Compound  Symmetry  System  Theory  Remark  Result  measured
amorphous Ti-Nb-La-O (cation ratio Ti:Nb:La = 63:24:13)  -  -  r2SCAN+rVV10  a learned potential made the glass  high-frequency relative permittivity (ε∞) 5.03; static dielectric constant ε0 27.5  -
KMgBi  P4/nmm  -  PBEsol  -  lowest zone-centre optic mode frequency (negative when imaginary) 54.26 cm-1; average κL at 300 K 2.446 W/(m K); phonon thermal conductivity κph in the plane normal to c at 300 K 3.221 W/(m K); lattice contribution to the c-axis thermal conductivity at 300 K 0.896 W/(m K); mean phonon thermal conductivity κph at 300 K, excluding phonon-isotope scattering 2.481 W/(m K)  thermal conductivity 0.929 W/(m K) (single crystal, along c, 300 K, steady-state heater and sink), thermal conductivity 3.4 W/(m K) (single crystal, in the basal plane, 300 K, steady-state heater and sink)
NiGaO3  P6_3/mmc  -  r2SCAN  -  mean atomic volume 10 Å3/atom  -
Sr2ZnSi2O7  P-421m  holes  HSE06 + spin-orbit coupling  -  thermopower S with 1e+18 carriers/cm³ at 300 K 613 μV/K; thermopower S with 1e+19 carriers/cm³ at 300 K 416 μV/K; thermopower S with 1e+20 carriers/cm³ at 300 K 223 μV/K  -